HSE06 predicts that Ra₄BaThMo₂O₁₂ in P1̄ has an average volume per atom of 16.8 Å³/atom.
r2SCAN predicts that Ra₂CmF₈ in C2/m has an average volume per atom of 16.9 Å³/atom.
PET-OMat-S (machine-learned potential) gives c-boron nitride (+1% biaxial strain in the (111) plane) an average volume per atom of 6.1 Å³/atom. In experiments on unstrained BN (F-43m), the volume is 5.91 Å³/atom (diffraction).
r2SCAN predicts that TaNi₄Al₅ in P4/mmm has an average volume per atom of 12.7 Å³/atom.
r2SCAN+rVV10 gives Al(SH)Se in Cm an average volume per atom of 20.2 Å³/atom.
r2SCANh gives CaMg₂₈Cd₂ZnO₃₂ in I4/mmm an average volume per atom of 9.7 Å³/atom.
r2SCAN gives CaZn₃O₄ in Cm an average volume per atom of 13.1 Å³/atom.
PBEsol predicts that Mo₃As₂P in R32 has an average volume per atom of 15.3 Å³/atom.